For Th, the ionization energy is 6.31 eV.

The ionization energy of Ra is 5.28 eV.

The element Dy has an ionization energy of 5.94 eV.

S's ionization energy is 10.36 eV.

Ni's ionization energy is 7.64 eV.

What is the ionization energy of Re? It is 7.83 eV.

The element Li has an ionization energy of 5.39 eV.

What is the ionization energy of Po? It is 8.42 eV.

For Ar, the ionization energy is 15.76 eV.

For V, the ionization energy is 6.75 eV.